Simulation summary

Compound; Symmetry; Case; Theory; Sommerfeld constant [mJ/(mol K²)]; experiment
Ni7Cu2; P-31m; at 12 GPa; PBEsol+DMFT; 108.00; -
Y4Ru2Ag; R-3m; (0001) face, 7.7 Å film; PBEsol+DMFT; 9.737; -
TaWTi3C5; R3m; on the lattice of ZrWTi3C5; PBEsol+DMFT; 8.33; -
VPd2Ag; Fmmm; -; PBEsol+DMFT; 43.88; -
MnFeSi2; P4/mmm; -; PBEsol+DMFT; 10.448; -
Ba2PtNi3; R-3m; -; PBEsol+DMFT; 9.558; -
V2Se; P4/nmm; +1.6% uniaxial strain along [001]; PBEsol+DMFT; 8.451; -
Nb2WMo; Fm-3m; -; PBEsol+DMFT; 5.248; -
Ta2FeCo2; Immm; -; PBEsol+DMFT; 32.115; -
Co2Pt3Ni4; C2/m; -; PBEsol+DMFT; 151.11; -
YHfNb2Ge2; P4mm; -; PBEsol+DMFT; 9.690; -
MnCoN2; P-4m2; 1 + 1 superlattice; PBEsol+DMFT; 13.060; -
NiAs-type RhBi; -; -; PBEsol+DMFT; 3.356; -
D1a WNi4; -; -2% uniaxial strain along [100]; PBEsol+DMFT; 14.035; -
MoB3; R-3m; -; PBEsol+DMFT; 1.164; -
Ta5Fe; C2/m; -; PBEsol+DMFT; 12.558; -
Mn2Al2Si; P-3m1; -; PBEsol+DMFT; 66.60; -
VCr3Ru4; Im-3m; -; PBEsol+DMFT; 92.00; -
2H-NbS2; P6_3/mmc; -; PBEsol+DMFT; 8.001; Sommerfeld coefficient = 18.39 mJ/(mol K²) (below 10 K, from the heat capacity, on a polycrystal)
TaNb3Mn2; Fmm2; -; PBEsol+DMFT; 28.440; -
CoPt7; I4/mmm; -; PBEsol+DMFT; 99.68; -
RuCo3Rh; R3m; -; PBEsol+DMFT; 50.00; -
C14 Laves phase TiCr2; -; -1% biaxial strain in the (0001) plane; PBEsol+DMFT; 5.043; -
ErNiGa5; P4/mmm; -; PBEsol+DMFT; 5.922; -
LaNiPtSn2; P4/nmm; -; PBEsol+DMFT; 6.800; -
Ti3VTe8; R-3m; two-dimensional (2D) nanosheet, 1 layer; PBEsol+DMFT; 44.35; -
Co2B; I4/mcm; -0.8% biaxial strain in the (001) plane; PBEsol+DMFT; 29.811; unstrained Co2B (I4/mcm): Sommerfeld coefficient = 13.401 mJ/(mol K²)
Na2LaRuO6; I4/mmm; -; PBEsol+DMFT; 15.44; -
BaRhSnGe2; I4mm; -; PBEsol+DMFT; 4.325; -
ZrTiAs; I4/mmm; -; PBEsol+DMFT; 4.368; -
Ca2CoPt3; C2/m; -; PBEsol+DMFT; 11.190; -
Ru5Si; Cmmm; -; PBEsol+DMFT; 17.184; -